TaW6Mo (P4/mmm); r2SCAN; elastic stiffness C11 484 GPa; elastic stiffness C12 224 GPa; elastic stiffness C13 191 GPa; elastic stiffness C33 516 GPa; elastic stiffness C44 131 GPa; elastic stiffness C66 165 GPa
CuNi9O10 (P-1, No. 2), 600 K; r2SCAN+U; size of cubic forces relative to harmonic forces in per cent for classical thermal motion 25; percent 4-phonon contribution to τ⁻¹ of heat-carrying phonons 15
ordered Mg3Ga0.5Al0.5 (P4/mmm, No. 123); PET-MAD-S 1.6 (machine-learned potential); arithmetic mean of the Voigt and Reuss shear moduli 27.27 GPa; E_Hill 67.75 GPa; stiffness matrix element C11 70.70 GPa; stiffness matrix element C12 30.60 GPa; stiffness matrix element C13 29.82 GPa; stiffness matrix element C33 72.61 GPa
Ba2Bi2O5 (P21/c); r2SCAN (remark: without LO-TO splitting); highest Γ-point phonon frequency 596 cm-1
LaSnGe (Cmcm, No. 63); r2SCAN; partial DOS of La 5d states at E_F per eV and La atom 0.55; partial DOS of La 4f states at E_F per eV and La atom 0.070; partial DOS of Sn 5s states at E_F per eV and Sn atom 0.034; partial DOS of Sn 5p states at E_F per eV and Sn atom 0.50; partial DOS of Ge 4s states at E_F per eV and Ge atom 0.008; partial DOS of Ge 4p states at E_F per eV and Ge atom 0.19
I4/mmm Ba2ZrO4(110) on Pbca HfO2(010); r2SCAN+rVV10; work of separation (WoS) 2.09 J/m2; shortest nearest-neighbor distance across the interface 2.00 Å; interface dipole potential step ΔV -1.59 eV
HfP2 (hafnium diphosphide) (P4/nmm, No. 129); r2SCAN; mean interband ε″ (800–2500 nm) 16
C2H5N5 (P21/c); r2SCAN+SOC; spin splitting of the valence band 0.00 meV; valence-band linear Rashba/Dresselhaus spin-splitting coefficient 0.00 eV Å; spin splitting of the conduction band 0.00 meV; coefficient α of the linear-in-k spin splitting in the conduction band 0.00 eV Å
Zr4InC2As (P-6m2, No. 187); r2SCAN; Fermi-level density of states 0.41 per eV per atom
ScInSn (P21/c); HSE06; calculated electronic band gap 0.00 eV
C5H10Br2O2 (P21/c, No. 14); r2SCAN+rVV10; b-axis hole mass m_h,b 4.0 m_0; hole band mass in a direction inclined at 2° to [100] 9.4 m_0; effective hole mass along a direction tilted 2° from the normal to the a–b plane 32 m_0
Tl2ZnCl2F2 (C2/m, No. 12); r2SCAN+rVV10; hull distance 36 meV atom⁻¹; cohesive energy (E_coh) 3.32 eV per atom; crystal density 6.51 g/cc; formation energy per atom including spin-orbit coupling -1.728 eV per atom
Fr2RbSbBr6 (Fm-3m, No. 225); r2SCAN+rVV10; centroid of the occupied Br 4p PDOS (E_VBM = 0) -1.85 eV
Ta2WGe2 (P4/mbm); r2SCAN+SOC; cell volume per atom 16.0 A^3/atom
cubic Laves phase LaNi2; r2SCAN; K_0 110 GPa
AuZn6Ga12 (R-3); r2SCAN; average partial charge on gold by Bader partitioning -0.82 e; average partial charge on zinc by Bader partitioning 0.05 e; average partial charge on gallium by Bader partitioning 0.04 e
V2MoFe (Fm-3m, No. 225), in the V2CrFe lattice; PBEsol; min. optical phonon freq. at Γ (imag. as negative) 273.8 cm-1
Ba3Pd4Zn2 (C2/m, No. 12); r2SCAN; average partial charge on barium by Bader partitioning 1.22 e; average partial charge on palladium by Bader partitioning -0.91 e; average partial charge on zinc by Bader partitioning -0.01 e
LiPaNpO6 (P-31c, No. 163); r2SCAN; m_n* parallel to the (001) plane 42 m_0; electron m* (∥ c) 15 m_0
InSe (indium monoselenide) (I4/mcm, No. 140); HSE06; calculated direct gap E_g^dir 0.25 eV; calculated electronic band gap E_g with SOC included 0.23 eV; calculated spin-orbit-corrected direct band-gap energy 0.23 eV; vs lab value: InSe (R3m): band gap = 1.26 eV (300 K, Photoluminescence); InSe (rhombohedral, R3m): smallest direct gap = 1.35 eV
Sr6Bi3O (Fmm2, No. 42); G0W0 with spin-orbit coupling; calculated electronic band gap 0.82 eV
Mg2Ga2S5 (P-3m1, No. 164); r2SCAN+rVV10; r2SCAN Boltzmann-transport lattice thermal conductivity κ_l along the best-conducting direction at 300 K 14.17 W m⁻¹ K⁻¹
(FexIn1−x)2O3 (x = 0.375) (R-3c, No. 167), random solid solution; r2SCAN+U; average magnitude of the local Fe spin moment (atomic spheres) 3.95 μ_B; average magnitude of the local O spin moment (atomic spheres) 0.08 μ_B
ordered Mg0.25Zn0.75O (Pmn21, No. 31), point defect N_{O}, 2a position with (x, y, z) = (0, 0.17, 0.62); r2SCAN with HSE06 band edges (remark: further charges may be stable); emission FWHM at 300 K for hole capture in charge state -1 0.47 eV